First-principles data

With DFT-PBEsol, we obtain for C substituting for N in CoNi2AuN (P2/m) (1 in 6) a unit-cell parameter a of 3.731 angstrom, a b-axis lattice constant of 3.808 angstrom, a c-axis length of 3.808 angstrom, a mean distance between the dopant and its 6 nearest neighbours of 1.886 angstrom and a per-atom volume change ΔV/V_0 of 0.092 %.
With DFT-r2SCAN, we obtain for hexagonal NaAuTe (No. 194) a unit-cell parameter a of 4.662 angstrom and a c-axis length of 8.465 angstrom. Experiment gives NaAuTe (P63/mmc) a = 4.567, c = 8.483 Å (diffraction).
Calculations on a Sb atom occupying a Bi lattice site (Sb_Bi) in tetragonal Zr2Pt2GaBi (No. 122) (growth conditions giving the lowest defect formation energy) with r2SCAN with HSE06 band edges yield an energy of defect formation with the Fermi level at the gap centre of -0.03 eV.
Calculations on tetragonal Hf4FeP (No. 124) with DFT-r2SCAN yield a total magnetic moment per atom of 0.1 μB/atom.
Calculations on Li2MnO2 (P-3m1) with r2SCAN+U yield a Li c-axis RMS displacement at 298 K of 0.093 angstrom, a root mean square atomic displacement (Li, ⊥ c, 298 K) of 0.097 angstrom, a Mn c-axis RMS displacement at 298 K of 0.082 angstrom, a root mean square atomic displacement (Mn, ⊥ c, 298 K) of 0.080 angstrom, an O c-axis RMS displacement at 298 K of 0.078 angstrom and a root mean square atomic displacement (O, ⊥ c, 298 K) of 0.078 angstrom.
Calculations on triclinic V4O5(PO4)2 (No. 1) with r2SCAN+U yield a K_0 of 116 GPa.
With DFT-r2SCAN, we obtain for monoclinic Cu2Ti3O8 (No. 12) (evaluated at temperature T = 300 K) a phonon frequency at which cumulative κ_lat reaches 50% of the total of 77 cm-1 and a phonon frequency at which cumulative κ_lat reaches 90% of the total of 240 cm-1.
With DFT-HSE06, we obtain for the (11-20) trigonal MgBeZn2Te4 surface (No. 156) (t_film = 4.2 Å) an E_vac − E_VBM of 6.3 eV.
Calculations on a vacancy of Zr next to interstitial H in monoclinic ZrO2 (P21/c) with DFT-HSE06 (remark: shallow levels aren't counted) yield a minimum stable charge of -3 e.
Calculations on the F-43m GaSb (110)/I-42d CuGaTe2 (110) interface with DFT-HSE06 yield a valence band offset (film relative to the substrate) of 0.36 eV.
With DFT-r2SCAN, we obtain for reidite (ZrSiO4) (I41/a) a √⟨u²⟩ per Cartesian component for Zr at 298 K of 0.052 angstrom, a √⟨u²⟩ per Cartesian component for Si at 298 K of 0.053 angstrom and a √⟨u²⟩ per Cartesian component for O at 298 K of 0.065 angstrom.
Calculations on monoclinic Zr4RuSi4 (No. 12) with DFT-r2SCAN yield a G-modulus of 102 GPa and a tensile modulus of 253 GPa.
Calculations on IrPdGe4 (P4/mmm) with DFT-r2SCAN yield a min. optical phonon freq. at Γ (imag. as negative) of 89.87 cm-1.
With DFT-r2SCAN, we obtain for scheelite-type CaMoO4 (I41/a) (+2% uniaxial strain along [001], other dimensions held) a strain energy per atom of 2.028 meV atom⁻¹ and a tension-positive uniaxial stress of 2.440 GPa.
Calculations on hexagonal MoNiP2 (No. 194) (spin-orbit: if heavy) with DFT-r2SCAN yield a r2SCAN square-wire resistivity ρ (w = 8 nm, T = 300 K, any SOC correction included) of 41.2 μΩ·cm.
With DFT-r2SCAN, we obtain for hexagonal SmCuPb (No. 194) an average Bader charge of Sm of 1.52 e, an average Bader charge of Cu of -0.41 e and an average Bader charge of Pb of -1.11 e.
With r2SCAN+rVV10 with HSE06 band edges, we obtain for F-43m BeS(110) on Ia-3 Sc2O3(110) a valence band offset (film relative to the substrate) of 2.02 eV and a conduction band offset (film relative to the substrate) of 0.41 eV.
With DFT-r2SCAN, we obtain for rhombohedral AcRhH6 (No. 166) an Ac 6d orbital occupancy per atom of 1.7, an occupied Ac 6d band centre relative to the VBM of -2.35 eV, an Ac 5f orbital occupancy per atom of 0.5, an occupied Ac 5f band centre relative to the VBM of -1.64 eV, a Rh 4d orbital occupancy per atom of 8.1 and an occupied Rh 4d band centre relative to the VBM of -1.68 eV.
Calculations on orthorhombic La3AlC3 (No. 51) with r2SCAN+rVV10 yield a 450 nm reflectance of 35 %, a 550 nm reflectance of 40 %, a 633 nm reflectance of 47 % and a 650 nm reflectance of 48 %.
With PBEsol+U, we obtain for monoclinic Ca4FeO5 (No. 12) a high-frequency dielectric constant of 4.15, a frequency of the lowest-lying optical mode of -211 cm-1 and a highest Γ-point phonon frequency including LO–TO splitting of 564 cm-1.
With DFT-r2SCAN, we obtain for rhombohedral Sr4Ce3NpN8 (No. 166) a total magnetic moment per atom of 0.2 μB/atom.
With DFT-r2SCAN, we obtain for Ba2Mg6Zn3 (P-62m) a free-carrier plasma energy without interband screening of 3.84 eV, a smallest principal value of unscreened ħω_p of 3.17 eV, a lowest plasmon excitation energy of 9.48 eV, a −ε_1/ε_2 at 633 nm of 1.4, a solar absorptance α_s (opaque) of 27 % and a T_lum (film thickness 10 nm) of 39 %.
Calculations on chalcanthite (CuSO4·5H2O) with r2SCAN+rVV10 yield a minimum hydrogen–oxygen bond distance d_min of 0.97 angstrom, a minimum sulfur–oxygen bond distance d_min of 1.48 angstrom and a minimum copper–oxygen bond distance d_min of 1.91 angstrom.
With DFT-r2SCAN, we obtain for orthorhombic Sr3Ga2N4 (No. 52) a m_h* along b of 3.6 m0, a m_h* (∥ c) of 4.1 m0 and a hole mass along the a-axis of 6.8 m0.